Simulation summary

When Pt7Cu (Fm-3m) is measured, the volume is 14.77 Å³/atom (diffraction).
Q: What does LAK give for Pt₇Cu (#225)?
A: The volume per atom is 15.6 Å³ per atom.

Task: estimate the r²SCAN result for CoRhSi (#129).
Answer: volume per atom 12.3 Å³ per atom

Task: estimate the r²SCAN result for VMn₅Si₂ (#166).
Answer: volume per atom 11.2 Å³ per atom

Q: What does r²SCAN give for Ba2Sr3Si4 (P21/c)?
A: The volume per atom is 32.6 Å³ per atom.

Task: estimate the r2SCAN+rVV10 result for Sr3GeI2 (C2/m).
Answer: volume per atom 37.9 Å³ per atom

Q: What does GGA-PBEsol give for BeCu₂Cl₄ (#121)?
A: The volume per atom is 19.5 Å³ per atom.

Task: estimate the GGA-PBEsol result for Fe₅NiGa₂ (#139).
Answer: volume per atom 11.5 Å³ per atom

Q: What does r2SCAN+rVV10 give for BaHfSe3 (P63/mmc)?
A: The volume per atom is 28.0 Å³ per atom.